When hexagonal KCrO₂ (potassium chromite) (space group P6₃/mmc, hexagonal) is calculated with DFT-r2SCAN, the computed least direct gap is 3.00 eV.

We ran HSEsol on NaLiAl2Se4 (space group Pm) and found that its computed least direct gap is 2.81 eV, its density is 3.36 g/cm³ and its energy above competing phases is 39 meV/atom.

When trigonal LiTl₃Br₆ (space group P3̄m1, trigonal) is calculated with DFT-HSE06, the computed least direct gap is 2.14 eV.

In experiments on Zn3Be2Te5 (alloy, F-43m), the smallest direct gap is 2.97 eV (film, doped, 295 K, optical absorption edge). We ran DFT-HSE06 on monoclinic Zn₃Be₂Te₅ (space group C2, monoclinic) and found that its computed least direct gap is 3.02 eV, its density is 5.42 g/cm³ and its energy above competing phases is 12 meV/atom.

When trigonal Be₅Si₅C₆N₂ (space group P3m1, trigonal) is calculated with DFT-HSE06, the computed least direct gap is 1.79 eV.

When NaTlSe2 (space group I4/mcm) is calculated with HSE06+D3, the computed least direct gap is 1.71 eV, the density is 6.66 g/cm³ and the energy above competing phases is 3 meV/atom.

We ran DFT-HSE06 on rhombohedral AgBiS₂ (silver bismuth disulfide) (space group R3̄m, rhombohedral) and found that its computed least direct gap is 1.83 eV.

We ran DFT-HSE06 on orthorhombic PbBiO₂I (lead bismuth oxyiodide) (space group Cmcm, orthorhombic) and found that its computed least direct gap is 3.39 eV, its density is 8.36 g/cm³ and its energy above competing phases is -44 meV/atom.

We ran HSEsol on LiCd2AlS4 (space group I-42m) and found that its computed least direct gap is 3.37 eV and its density is 3.66 g/cm³.

In the lab, TiO2 (anatase, I41/amd) shows a smallest direct gap of 3.98 eV (experiment quoted from earlier work). We ran DFT-HSE06 on tetragonal TiO₂ (titania) (space group I4/mmm, tetragonal) and found that its computed least direct gap is 3.86 eV.

When Ir3TeBr7 (space group Cm) is calculated with DFT-HSE06, the computed least direct gap is 2.23 eV.

We ran r2SCANh on triclinic LiCa₃NbN₄ (space group P1̄, triclinic) and found that its computed least direct gap is 3.27 eV and its density is 3.36 g/cm³.

We ran DFT-HSE06 on monoclinic AgTa₃O₈ (space group C2/c, monoclinic) and found that its computed least direct gap is 3.88 eV.

We ran PBE0 on tetragonal SrLa₂Ga₂O₇ (space group I4mm, tetragonal) and found that its computed least direct gap is 5.72 eV, its density is 6.79 g/cm³ and its energy above competing phases is 57 meV/atom.

We ran DFT-r2SCAN on monoclinic Cu₂(OH)₃Cl (tribasic copper chloride) (space group C2/m, monoclinic) and found that its computed least direct gap is 0.77 eV.

We ran DFT-HSE06 on tetragonal Zn₄PtO₅ (space group P4₂/mmc, tetragonal) and found that its computed least direct gap is 1.52 eV.